CuAu<sub>3</sub>Hf<sub>2</sub> (P4mm, tetragonal) by PBEsol -> softest optical mode frequency at q = 0 (negative if unstable) 55.97 cm⁻¹, phonon-induced electrical resistivity parallel to the basal plane at 300 K 56.21 uOhm cm, ρ<sub>c</sub> (phonon-limited, 300 K) 97.62 uOhm cm, EPC constant λ 0.314, electronic mean free path at T = 300 K 5.046 nm
Zn0.9375Mg0.0625S0.3125Se0.6875/Ge on GaAs(110) by HSE06 with spin–orbit coupling (remark: this method failed a lab check: barrier for electrons) -> conduction band offset ΔE<sub>c</sub> (positive if lower in Zn<sub>0.9375</sub>Mg<sub>0.0625</sub>S<sub>0.3125</sub>Se<sub>0.6875</sub>) -0.040 eV
Pb<sub>3</sub>Li<sub>14</sub>Rb<sub>2</sub>O<sub>14</sub> (Immm, orthorhombic), Sb incorporated on the Pb sublattice (SbPb), crystallographic site 2c, frac. coords. [0.5, 0.5, 0] by r²SCAN with HSE06 band edges (remark: further charges may be stable) -> number of unpaired electrons per defect of charge +1 0.00, number of unpaired electrons per defect of charge 0 1
CrNbB<sub>4</sub> (P6/mmm, hexagonal) by r2SCAN -> V<sub>zz</sub>(Nb) 4.22 ×10²¹ V/m², quadrupole asymmetry parameter for niobium 0.00, magnitude of C<sub>Q</sub>(Nb) 32.7 MHz, Nb NQR frequency ν<sub>NQR</sub> (highest line) 5.44 MHz, V<sub>zz</sub>(Cr) 3.07 ×10²¹ V/m², quadrupole asymmetry parameter for chromium 0.00
CuZn<sub>2</sub>P<sub>2</sub>O<sub>8</sub> (P-1, triclinic) by r2SCAN -> C<sub>24</sub> 10.5 GPa, C<sub>25</sub> 10.6 GPa, C<sub>26</sub> -11.9 GPa, C<sub>34</sub> 12.4 GPa, C<sub>35</sub> 12.4 GPa, C<sub>36</sub> -8.3 GPa
AgInTe2 (I-42d) by r²SCAN+rVV10 -> relative energy of the α-NaFeO<sub>2</sub>-type phase 65 meV/atom
MoS<sub>2</sub> (P6<sub>3</sub>/mmc, hexagonal), F incorporated on the S sublattice (FS) by r²SCAN+rVV10 with HSE06 band edges (remark: The perfect crystal gains by a distortion that a defect or a carrier set off in another calculation, so it is probably unstable at 0 K, and these numbers are for the undistorted form) -> free-to-bound emission linewidth at 300 K (electron capture in charge state +1) 0.30 eV
Mg<sub>4</sub>BaSi<sub>2</sub> (Cmmm, orthorhombic) by r2SCAN -> imaginary part of the dielectric constant due to interband transitions at 3 eV 14, imaginary part of the dielectric constant due to interband transitions at 5 eV 3.7
CuPt<sub>6</sub>Co (P4/mmm, tetragonal) by r2SCAN -> G 87.3 GPa, Young's modulus (Y) 234 GPa, Poisson ratio 0.34, crystallographic density D<sub>x</sub> 18.6 g/cm^3, B 244 GPa, universal elastic anisotropy (A<sub>U</sub>) 0.37
Pnma SrZnO2(100) on P-3m1 La2O3(0001), fit 2 by r²SCAN+rVV10 -> work of separation (WoS) 0.791 J/m2, closest atomic contact across the interface 2.04 Å, interface dipole potential step ΔV 0.0826 eV
MgHg2ZnSe4 (R3m) by r2SCAN -> harmonic average of the effective mass of holes over crystal directions 0.143 m0
PtCaO<sub>3</sub> (P6<sub>3</sub>22, hexagonal) by HSE06+BSE -> optical gap (lowest bright exciton) 3.498 eV
C<sub>4</sub>H<sub>12</sub>Cl<sub>2</sub>CoN<sub>20</sub> (P4nc, tetragonal), at p = 4 GPa by HSE06 (remark: without LO-TO splitting) -> maximum zone-center phonon frequency (no LO-TO splitting) 3635 cm⁻¹
Ag2TeSeS2 (Cc) by r²SCAN+rVV10 -> c<sub>v</sub> at 298 K 0.292 J/g·K
InAs–Al<sub>0.875</sub>Ga<sub>0.125</sub>As<sub>0.9375</sub>Sb<sub>0.0625</sub> heterointerface, pseudomorphic on InP(001) by HSE06 with spin–orbit coupling -> conduction band offset ΔE<sub>c</sub> (positive if lower in InAs) 0.853 eV, valence band offset ΔE<sub>v</sub> (positive if lower in Al<sub>0.875</sub>Ga<sub>0.125</sub>As<sub>0.9375</sub>Sb<sub>0.0625</sub>) 0.376 eV, theoretical band gap of InAs 0.319 eV, theoretical band gap of Al<sub>0.875</sub>Ga<sub>0.125</sub>As<sub>0.9375</sub>Sb<sub>0.0625</sub> 1.55 eV
CuY<sub>2</sub>B<sub>4</sub>O<sub>10</sub> (P2<sub>1</sub>/c, monoclinic) by r2SCAN -> C<sub>11</sub> 338 GPa, C<sub>12</sub> 114 GPa, C<sub>13</sub> 120 GPa, C<sub>22</sub> 333 GPa, C<sub>23</sub> 128 GPa, C<sub>33</sub> 427 GPa
Zn<sub>11</sub>AgCa (C2/m, monoclinic) by r2SCAN -> Ca 3d PDOS at E<sub>F</sub> (states/eV/Ca atom) 0.85, Ag 4d PDOS at E<sub>F</sub> (states/eV/Ag atom) 0.054, Zn 3d PDOS at E<sub>F</sub> (states/eV/Zn atom) 0.008
CaZnSi2N4 (I-4) by r2SCAN (remark: signs depend on the cell's orientation) -> piezo coefficient d14 4.1 pC/N, piezo coefficient d15 3.4 pC/N, piezo coefficient d31 1.7 pC/N, piezo coefficient d36 13.3 pC/N
Co<sub>5</sub>Ta<sub>4</sub>As<sub>5</sub> (I-4, tetragonal), self-trapped electron by r2SCAN (remark: no self-trapped carrier was found) -> polaron stabilization energy 0.00 eV
Pb8SSe6Te (Cmmm) by r²SCAN+rVV10 (remark: doubtful: it includes the strain energy of another functional's geometry) -> heat of formation -0.7 eV atom⁻¹
amorphous B<sub>2</sub>O<sub>3</sub> by r²SCAN+rVV10 (remark: a learned potential made the glass) -> longitudinal wave velocity 3.78 km s⁻¹, transverse speed of sound 2.13 km s⁻¹
SnY<sub>3</sub>N (Pm-3m, cubic) by r2SCAN -> heat of formation -1.2 eV atom⁻¹
CsCuHfTe3 (P21/m) by r²SCAN+rVV10 -> V<sub>zz</sub>(Cs) -6.50 ×10²¹ V/m², quadrupole asymmetry parameter for cesium 0.42, magnitude of C<sub>Q</sub>(Cs) 0.539 MHz, Cs NQR frequency ν<sub>NQR</sub> (highest line) 0.113 MHz, V<sub>zz</sub>(Cu) 2.08 ×10²¹ V/m², quadrupole asymmetry parameter for copper 0.00
V<sub>2</sub>HfF<sub>8</sub> (C2/m, monoclinic), T = 600 K by r²SCAN+U -> κ<sub>L</sub> along a 2.0 W/m-K, LTC along the b-axis 3.1 W/m-K, c-axis lattice thermal conductivity 2.5 W/m-K
PdRb<sub>2</sub>H<sub>4</sub> (P4<sub>2</sub>/mnm, tetragonal) by r2SCAN -> E_above_hull 0.0 meV/atom, E<sub>coh</sub> per atom 2.48 eV atom⁻¹, crystallographic density D<sub>x</sub> 3.17 g/cm^3
InTi<sub>3</sub>N (Cmcm, orthorhombic) by r2SCAN -> interband ε<sub>2</sub> averaged over 800–2500 nm 28
TlRb<sub>3</sub>Cl<sub>6</sub> (P2<sub>1</sub>/c, monoclinic) by r²SCAN+rVV10 -> theoretical smallest direct gap including spin–orbit coupling (SOC) 2.78 eV
Si<sub>3</sub>N<sub>4</sub> (Pmn2<sub>1</sub>, orthorhombic) by HSE06 -> theoretical direct gap E<sub>g</sub>^dir 5.77 eV; vs measured: Si3N4 (cubic spinel, Fd-3m): band gap = 4.8 eV (powder, soft X-ray absorption and emission spectroscopy)
CdSe (I4/m, tetragonal) by r²SCAN+rVV10 -> heat of formation -0.6 eV atom⁻¹; vs measured: CdSe (P63mc): formation enthalpy = -136 kJ/mol
SnNiLa<sub>2</sub>O<sub>6</sub> (R-3, rhombohedral) by r²SCAN+U -> ⟨μ<sub>spin</sub>(Ni)⟩ including induced moments 2 Bohr magnetons
InCuAg<sub>3</sub> (100) surface (Pnma, orthorhombic), film thickness 7.0 Å by PBEsol -> γ<sub>surf</sub> 1.2 J/m2
V<sub>2</sub>CsI<sub>6</sub> (P-31m, trigonal) by r2SCAN (remark: with spin-orbit coupling) -> formation energy with respect to competing phases 33 meV/atom